[DFT (r2SCAN)] Pb6 S17 Sb6 in No. 18: volume = 25.4 A^3/atom [experiment: volume = 24.61 Å³/atom (diffraction)]
[hybrid DFT (HSE06)] B1 S4 Sr1 Y1 in No. 11, (110) surface, B termination above a half layer of S and 2 S, from the bulk band edges: surface IP = 6.21 eV
[r2SCAN+rVV10] Cs1 Np1 Pd1 Se3 in No. 63: electric field gradient Vzz at Cs = 7.35 ×10²¹ V/m², EFG asymmetry (Cs) = 0.21, magnitude of the Cs quadrupole coupling constant = 0.609 MHz, highest zero-field quadrupole resonance frequency of the Cs nuclei = 0.130 MHz
[rigid-ion Morse (force field)] barium stannate in No. 148: elastic stiffness coefficient c44 = 41.66 GPa, νH = 0.309, speed of sound (longitudinal, polycrystalline) = 5.050 km/s, vt (polycrystal) = 2.657 km/s, Debye temperature from elastic wave velocities = 349.6 K [experiment: BaSnO3 (Pm-3m): Poisson's ratio = 0.22 (ceramic, 298 K, 95% dense, derived from measured E and G), Debye temperature = 522 K (polycrystal, 95% dense, from elastic constants, ultrasonic pulse-echo sound speeds); BaSnO3 (cubic, Pm-3m): longitudinal speed of sound = 6373 m/s (ceramic, ultrasonic pulse-echo), transverse speed of sound = 3814 m/s, or 3.814 km/s (ceramic, ultrasonic pulse-echo)]
[DFT (r2SCAN)] B2 Ga2 O7 Rb2 in No. 14: ΔEf = -2.33 eV/atom
[DFT (r2SCAN)] double perovskite Sr2InTaO6: stiffness matrix element C11 = 261 GPa, stiffness matrix element C12 = 116 GPa, stiffness matrix element C13 = 114 GPa, stiffness matrix element C22 = 258 GPa, stiffness matrix element C23 = 102 GPa, stiffness matrix element C33 = 269 GPa
[r2SCAN+rVV10] Rb2 S6 Sc2 Ti1 in No. 12: volume = 24.7 A^3/atom
[DFT (r2SCAN)] B1 In2 O12 P3 in No. 176: max. polar LO freq. = 1447 1/cm
[DFT (r2SCAN)] Ca5 N5 Ta1 in No. 57: ΔEf = -1.31 eV/atom
[DFT (r2SCAN)] ScRhZn2 in Pmmn: stiffness matrix element C44 = 36.8 GPa, stiffness matrix element C55 = 29.6 GPa, stiffness matrix element C66 = 22.8 GPa
[r2SCAN+rVV10] melt-quenched amorphous Bi20.1Nb12.1Ti2.4O65.3 (remark: a learned potential made the glass; this method failed its lab check; its conductivities tend to be low): harmonic Allen-Feldman heat conductivity at 300 K = 0.599 W m-1 K-1, 300 K thermal diffusivity = 0.279 mm²/s
[MACE-MPA-0 (machine-learned potential)] Co2PtNi3 in R-3m: elastic stiffness coefficient c44 = 75.15 GPa, νH = 0.309, speed of sound (longitudinal, polycrystalline) = 5.434 km/s, vt (polycrystal) = 2.856 km/s, Debye temperature from elastic wave velocities = 417.1 K